formula, source, cell volume V [Å³]
"Be3N2 (Mn2O3 type, Ia-3, Z = 16)", experimental, 537
"UAs (Fm-3m, 8 atoms per cell, diffraction)", experimental, 192
"TlCoCl3 (P63/mmc, 10 atoms per cell, X-ray powder photographs)", experimental, 247
"La3Ni2B2N3 (I4/mmm, 20 atoms per cell, diffraction)", experimental, 286